First-principles data

beta-Sn (I4$_1$/amd, no. 141) by PW91 => volume 28.3 Å³ per atom; vs measured: volume = 27.05 Å³/atom (diffraction)
SnNi$_4$La (P$\bar{6}$m2, no. 187) by DFT (PBEsol) => density 8.62 g/cm³, states at Fermi level 0.53 per eV per atom